Computed values

r²SCAN+rVV10 predicts that alpha-BiBr (space group C2/m) has a mean Bader effective charge QB of Bi of 0.56 e and a mean Bader effective charge QB of Br of -0.56 e. r²SCAN predicts that VWCr₂ (space group P4/mmm) has a ρ_calc of 10.6 g/cc. r²SCAN gives SrGa₂B₂O₇ (space group Cmcm) an average on-site IFC (Sr) of 97 N/m, an average on-site IFC (Ga) of 371 N/m, an average on-site IFC (B) of 650 N/m and an average on-site IFC (O) of 344 N/m. PET-MAD-S 1.6 (machine-learned potential) predicts that α-titanium (space group P6₃/mmc) (-1.2% biaxial strain in the (10-10) plane) has a cell volume per atom of 17.3 Å3/atom. In experiments on unstrained Ti (P63/mmc), the volume is 17.64 Å³/atom (diffraction). r²SCAN predicts that Zn2Si2SbAs3 (space group C2) has a Vzz(Zn) of 1.21 ×10²¹ V/m², an asymmetry parameter of the electric field gradient at Zn of 0.44, a magnitude of CQ(Zn) of 3.56 MHz, a Zn NQR frequency ν_NQR (highest line) of 1.03 MHz, a Vzz(Si) of -0.53 ×10²¹ V/m² and an asymmetry parameter of the electric field gradient at Si of 0.25. HSE06 predicts that a Sc–vacancy defect pair (Sc_Mg–V_O) in B1 magnesium monoxide has a pairing energy (EF at the VBM, energy released on pairing) of -1.28 eV, a pairing energy (EF at midgap, energy released on pairing) of -0.52 eV, a pairing energy (EF at the CBM, energy released on pairing) of 0.54 eV and a pairing energy (neutral defects, energy released on pairing) of 0.54 eV. r²SCAN shifted to the HSE06 gap + spin-orbit coupling predicts that SrCdBiH (space group P4/nmm) has a long-wavelength refractive index of 3.59, a high-frequency dielectric constant of 12.9, a n at 589 nm of 4.18, a Δn (long-wavelength limit) of 0.039, a Δn(589 nm) of 0.148 and an energy at which direct absorption first reaches 1 per micrometre of 0.94 eV. r²SCAN gives Cu₃O₄ (space group P2₁/c) a Fermi-level density of states of 0.35 per eV per atom.